{"compound": "SrGa2Si2O8", "space_group": "Pnma", "method": "r2SCAN", "magnetic moment per atom [μB per atom]": 0.00}
{"compound": "orthorhombic Pb3C2Ge", "space_group": "No. 44", "method": "HSE06", "computed bandgap [eV]": 0.00}
{"compound": "tetragonal Hg3BeTe4", "space_group": "No. 121", "method": "r2SCAN+rVV10", "gravimetric heat capacity at constant volume (298 K) [J/(g K)]": 0.169}
{"compound": "rhombohedral UOSeI", "space_group": "No. 160", "method": "r2SCAN+rVV10", "Js [T]": 0.12}
{"compound": "B2O2S", "space_group": "P63/m", "method": "r2SCAN+rVV10", "volumetric mass density [g/cm3]": 1.85, "formation energy with respect to competing phases [meV atom⁻¹]": 53, "E_coh per atom [eV/atom]": 6.10}
{"compound": "Ba8IrPt2Au", "space_group": "Cmmm", "method": "r2SCAN", "volume-specific absorption cross-section σ_abs/V of a small sphere in H₂O (400–700 nm) [μm²/μm³]": 30, "volume-specific absorption cross-section σ_abs/V of a small sphere in H₂O (700–1350 nm) [μm²/μm³]": 7.7}
{"compound": "YSc2Al2", "space_group": "Cmcm", "method": "r2SCAN", "Y 4d orbital occupancy per atom": 2.3, "mean energy of the filled yttrium 4d states measured from the Fermi level [eV]": -1.70, "Sc 3d orbital occupancy per atom": 1.9, "mean energy of the filled scandium 3d states measured from the Fermi level [eV]": -1.24, "Al 3p orbital occupancy per atom": 2.4, "mean energy of the filled aluminum 3p states measured from the Fermi level [eV]": -2.23}
{"compound": "orthorhombic ScSi3", "space_group": "No. 63", "method": "r2SCAN", "C44 [GPa]": 71.8, "C55 [GPa]": 103, "C66 [GPa]": 74.2}
{"compound": "orthorhombic GdYCuO4", "space_group": "No. 63", "method": "HSE06", "computed bandgap [eV]": 0.00}
{"compound": "cubic C(110) on top of rock-salt MgO(100), lattice match 2", "method": "r2SCAN+rVV10", "shortest distance across the interface [Å]": 3.03}
{"compound": "2H-AgGaO2", "system": "600 K", "method": "r2SCAN", "lattice thermal conductivity κL [W/mK]": 9.9, "isotopically pure κph [W/mK]": 9.9, "lattice thermal conductivity at a grain size of 100 nm [W/mK]": 7.6, "phonon thermal diffusivity [mm²/s]": 3.0, "constant-volume heat capacity [MJ/(m³ K)]": 3.25, "specific-heat-weighted anharmonic phonon linewidth in percent of frequency": 3.5}
{"compound": "monoclinic RbFeBP2O8(OH)", "space_group": "No. 14", "method": "r2SCAN+U", "bulk-to-shear modulus ratio": 1.51, "vl [km/s]": 5.01, "vt [km/s]": 2.97, "average sound speed v_avg [km/s]": 3.29, "Debye temperature θD [K]": 422, "theoretical minimum κL [W/mK]": 1.1}
{"compound": "orthorhombic TiNb2C2", "space_group": "No. 71", "method": "HSEsol+SOC", "V/N [Å³ per atom]": 12.5}
{"compound": "K2P3", "space_group": "Fmmm", "system": "holes", "method": "HSE06 + spin-orbit coupling", "maximum power factor per unit relaxation time (PF/τ) at room temperature [×10¹⁰ W/(m K² s)]": 4.3, "maximum power factor per unit relaxation time (PF/τ) at 600 K [×10¹⁰ W/(m K² s)]": 12, "maximum power factor per unit relaxation time (PF/τ) at 900 K [×10¹⁰ W/(m K² s)]": 18}
{"compound": "orthorhombic CdHg2Zn3S6", "space_group": "No. 25", "method": "PBEsol+D3(BJ)", "computed bandgap [eV]": 0.70}
{"compound": "monoclinic ordered VI1.5Br1.5", "space_group": "No. 6", "method": "r2SCAN+U+rVV10 shifted to the HSE06 gap", "n(0)": 2.26, "ε∞": 5.10, "real refractive index (589 nm)": 2.73, "long-wavelength Δn": 0.205, "double refraction for 589 nm light": 0.335, "optical absorption edge at 1 μm⁻¹ (direct transitions only) [eV]": 1.98}
{"compound": "C6H2N3Cl3", "space_group": "P21", "method": "r2SCAN+rVV10 shifted to the HSE06 gap", "optical absorption edge at 1 μm⁻¹ (direct transitions only) [eV]": 4.24, "computed optical absorption onset relative to Eg [eV]": 0.16, "optical absorption edge at 10 μm⁻¹ (direct transitions only) [eV]": 4.35, "α_dir(589 nm) [per μm]": 0.00, "ideal solar cell efficiency for a 0.5 μm thick absorber with direct absorption only [%]": 0.0}
{"compound": "Ba3MgSb2O9", "space_group": "P63/mmc", "system": "holes", "method": "HSE06 + spin-orbit coupling", "maximum power factor per unit relaxation time (PF/τ) at room temperature [×10¹⁰ W/(m K² s)]": 13, "maximum power factor per unit relaxation time (PF/τ) at 600 K [×10¹⁰ W/(m K² s)]": 23, "maximum power factor per unit relaxation time (PF/τ) at 900 K [×10¹⁰ W/(m K² s)]": 30}
{"compound": "tetragonal UBiTe", "space_group": "No. 129", "system": "+2% (001) biaxial strain", "method": "rVV10", "magnetic moment per atom [μB per atom]": 0.92, "observed": "unstrained UBiTe (P4/nmm): saturation moment per atom 0.7333 μB (single crystal, along c, 2 K, VSM magnetisation against field)"}
{"compound": "CsRbK2Sr4Bi4", "space_group": "I4mm", "system": "+1.6% biaxial strain in the (001) plane, other dimensions held", "method": "HSE06", "computed bandgap [eV]": 1.03}
{"compound": "orthorhombic TiFe2Co2Au", "space_group": "No. 44", "method": "CHGNet 0.3.0 (machine-learned potential)", "lowest zone-center optical phonon frequency (negative if imaginary) [1/cm]": -81.63}
{"compound": "monoclinic Sc2Rh3O8", "space_group": "No. 12", "method": "r2SCAN", "PDOS(EF) of scandium 3d orbitals per eV per atom of Sc": 0.046, "PDOS(EF) of rhodium 4d orbitals per eV per atom of Rh": 0.83, "PDOS(EF) of oxygen 2p orbitals per eV per atom of O": 0.16}
{"compound": "monoclinic SrPdPtBi2", "space_group": "No. 11", "method": "r2SCAN+rVV10", "electronic density of states N(EF) with SO coupling [per eV per atom]": 0.46}
{"compound": "orthorhombic TiNbO4(OH)", "space_group": "No. 62", "method": "HSE06+D3", "V/N [Å³ per atom]": 12.6}